Simulation summary

## RbPbIO6 (space group P6_322)
DFT (r2SCAN) results
electron eff. mass (ab plane): 0.47 m_e
electron effective mass me* along the c direction: 1.2 m_e

## Hg3Tl4S2 (space group C2/m)
r2SCAN+rVV10 results
hyperbolic bandwidth: 0.00 eV
interband ε2 averaged over 800–2500 nm: 6.3

## HoRuB2 (space group Pnma)
DFT (r2SCAN) results
ρ: 9.76 g/cm3
energy above the lowest-energy combination of other phases: -9 meV per atom
density of states at the Fermi level: 0.61 per eV per atom

## ordered CuIn0.5Ga0.5Te2 (space group I-4), (110) slab, terminated by Te over CuGa, from the bulk band edges
hybrid DFT (HSE06) results
VBM depth below vacuum: 5.17 eV

## C15H8ClN2O3Re (space group C2/m)
r2SCAN+rVV10 results
mean atomic volume: 11.2 Å3/atom

## ScBr3 (space group R-3)
hybrid DFT (HSE06) results
calculated electronic band gap: 4.17 eV
lab value: optical gap = 3.5 eV (p to d band edge, approximate, optical absorption)

## MgV2O4 (space group I4_1/amd)
N12 results
largest single-site spin moment (m_max): 1.532 μB
lab value: ordered moment = 0.7 μB (for V, neutron diffraction)

## Ca2La3 (space group R-3m)
DFT (r2SCAN) results
η of the EFG at Ca: 0.00

## film of CuPd(110) on Si2N2O(010)
r2SCAN+rVV10 results
remark: this method failed its lab check
work of interfacial separation per unit area: 2.08 J/m2
work of adhesion (lesser of the work of separation and twice the metal surface energy): 2.08 J/m2
angle of contact: 86 °

## Ba3AgTa2O9 (space group C2/m)
DFT (r2SCAN) results
remark: elastically unstable
elastic stiffness C46: 66.4 GPa

## ZnAs (space group P-1)
DFT (r2SCAN) results
zinc electric field gradient (Vzz): 9.92 ×10²¹ V/m²
η of the EFG at Zn: 0.14
Zn quadrupolar coupling constant CQ (absolute value): 29.3 MHz
highest ν_NQR(Zn): 8.75 MHz
arsenic electric field gradient (Vzz): 22.8 ×10²¹ V/m²
η of the EFG at As: 0.17

## ScI2Br (space group C2/m)
r2SCAN+rVV10 results
bulk elastic modulus: 13 GPa

## Tb2Ti2O5S2 (space group I4/mmm), Zr_Tb
r2SCAN with HSE06 band edges results
remark: 4f levels left out
trap depth Ec − Et (+1/0): 0.01 eV

## Y5Mo2O12 (space group C2/m)
r2SCAN+DMFT at 600 K results
smaller of the magnetic-ion shares of the valence and conduction band edge states in DMFT, taken as 0 when no gap exists or a wide band sets it: 0.00 %

## La8As3Te4S (space group R-3m)
r2SCAN+rVV10 results
formation energy: -1.97 eV/atom

## Mn5C2 (space group C2/c)
r2SCAN+DMFT at 600 K with a fixed double counting, paramagnetic results
paramagnetic DMFT band gap: 0.0 eV
largest instantaneous local magnetic moment along one axis from DMFT: 2.58 μB
largest long-lived local moment along one axis in paramagnetic DMFT: 1.64 μB

## LiSc2Cr3O6(CO3)2 (space group P-1)
hybrid DFT (HSE06) results
calculated minimum direct energy gap: 4.62 eV

## Mg3Au4Ga4 (space group Immm)
DFT (r2SCAN) results
Drude plasma energy ħΩ_p: 5.89 eV
rms electron group velocity at EF: 8.79 ×10⁵ m/s
ρ·λ: 13.7 ×10⁻¹⁶ Ω m²
lowest Drude plasma frequency: 5.12 eV
Drude plasma energy (maximum over directions): 6.29 eV
ρλ product along the best axis: 12.6 ×10⁻¹⁶ Ω m²

## Cu2BeSiSe4 (space group I-42m), conduction-band electrons
HSE06+SOC results
maximum power factor per unit relaxation time (PF/τ) at 300 K: 6.6 ×10¹⁰ W/(m K² s)
maximum power factor per unit relaxation time (PF/τ) at 600 K: 26 ×10¹⁰ W/(m K² s)
maximum power factor per unit relaxation time (PF/τ) at 900 K: 56 ×10¹⁰ W/(m K² s)

## monoclinic HfO2 (space group P2_1/c), Y_Hf-Sn_Hf pair
PBE0 results
trap level Et − Ev (+1/0): 0.62 eV
trap level Et − Ev (0/−1): 1.01 eV
trap level Et − Ev (−1/−3): 5.16 eV

## HoCo12B6 (space group R-3m)
DFT (r2SCAN) results
boron electric field gradient (Vzz): 0.73 ×10²¹ V/m²
η of the EFG at B: 0.67
B quadrupolar coupling constant CQ (absolute value): 0.721 MHz
highest ν_NQR(B): 0.386 MHz

## Cs2SO3 (space group P-3m1)
r2SCAN shifted to the HSE06 gap results
direct-transition absorption onset at α = 1 × 10⁴ cm⁻¹: 5.66 eV
calculated blueshift of the absorption onset from the bandgap: 0.08 eV
direct-transition absorption onset at α = 10 × 10⁴ cm⁻¹: 5.78 eV
direct absorption coefficient at 589 nm: 0.00 per μm
ideal solar cell efficiency for a 0.5 μm thick absorber with direct absorption only: 0.0 %

## AlV2Se4 (space group Fd-3m)
DFT (r2SCAN) results
average Al Bader charge: 2.21 e
average V Bader charge: 1.35 e
average Se Bader charge: -1.23 e

## Ca3InP3 (space group Pnma), Va_P, Wyckoff 4c, x = 0.25, y = 0.25, z = 0.63
r2SCAN with HSE06 band edges results
remark: further charges may be stable
unpaired electron number in the q = +3 state: 0.00
unpaired electron number in the q = +1 state: 0.00
unpaired electron number in the q = 0 state: 1

## BaNi3 (space group R-3m)
DFT (r2SCAN) results
fractional change in magnetic moment per fractional change in volume: 5.77
bulk modulus under hydrostatic loading: 75.2 GPa

## Fe2Co2Al (space group R-3m)
PET-OMat-S (machine-learned potential) results
mean atomic volume: 11.6 Å3/atom

## ordered LaIn0.5Ga0.5 (space group P4/mmm), (100) slab, terminated by half a plane of InGa over 2 La
DFT (r2SCAN) results
In surface-atom displacement along the outward normal, referenced to the slab center: -0.12 Å
Ga surface-atom displacement along the outward normal, referenced to the slab center: -0.32 Å

## NbNi3 (space group Pmmn), +1% uniaxial strain along [010]
DFT-PBEsol results
density of states N(E) averaged over approximately EF ± 0.2 eV: 0.665 states/eV per atom
total energy per atom referenced to zero strain: 1.146 meV per atom
uniaxial stress σ (positive in tension): 2.978 GPa

## CaC2-III
DFT (r2SCAN) results
elastic stiffness C11: 99.2 GPa
elastic stiffness C12: 25.2 GPa
elastic stiffness C13: 65.4 GPa
elastic stiffness C22: 106 GPa
elastic stiffness C23: 30.1 GPa
elastic stiffness C33: 88.2 GPa

## Ag3VO4 (space group C2/c)
r2SCAN+SOC results
remark: The undoped crystal's own electrons and holes change the coefficient by 10 μV/K or more up to 10¹⁸ per cm³ at 900 K, and the second set's often at heavier doping and lower temperature too. Those values hang on the gap, and on giving electrons and holes the same relaxation time. r2SCAN usually makes a gap too narrow. HSE06 gives these bands a gap of 2.03 eV
undoped Seebeck coefficient along the second-best conducting direction at 600 K: -468 uV/K
undoped Seebeck coefficient along the second-best conducting direction at 900 K: -409 uV/K
Seebeck coefficient S of the undoped material at 900 K along the principal axis of lowest conductivity: -118 uV/K

## FeSi-type RuSi (space group P213), +0.75% biaxial strain in the (001) plane
DFT-PBEsol results
mean atomic volume: 13.0 Å3/atom

## a-Sc0.6B0.4O1.5 in contact with 4H-SiC
DFT (r2SCAN) results
remark: a learned potential made the glass
gate dielectric density: 2.777 g/cm3
ε_inf (insulator): 3.118